We ran HSE on orthorhombic Mn5Ba6OS15 (No. 20) and found that its theoretical band gap is 0.53 eV.
When orthorhombic AlPtYGe (No. 63) (-1.5% isotropic strain within the (001) plane) is calculated with r²SCAN, the theoretical band gap is 0.00 eV.
We ran r2SCAN+rVV10 on orthorhombic Bi6Ca4O13 (No. 38) and found that its theoretical band gap is 2.21 eV. When it is measured, the band gap is 2.82 eV (powder, diffuse reflectance).
We ran HSE on Cs2Pt(CN)4Cl2 (C2/c) and found that its theoretical band gap is 4.17 eV.
When orthorhombic AuAgCs2Cl4F2 (No. 69) is calculated with HSEsol, the theoretical band gap is 2.24 eV.
When cubic Zn4B6O12Se (No. 217) is calculated with r²SCAN, the theoretical band gap is 5.12 eV. Experimentally, it has a band gap of 4.42 eV (optical).
We ran PBEsol-1/2 on monoclinic Ta2K3AsSe11 (No. 9) (structure from r2SCAN with the rVV10 vdW correction) and found that its theoretical band gap is 1.35 eV.
We ran HSE on monoclinic InLi5O4 (No. 10) and found that its theoretical band gap is 5.03 eV.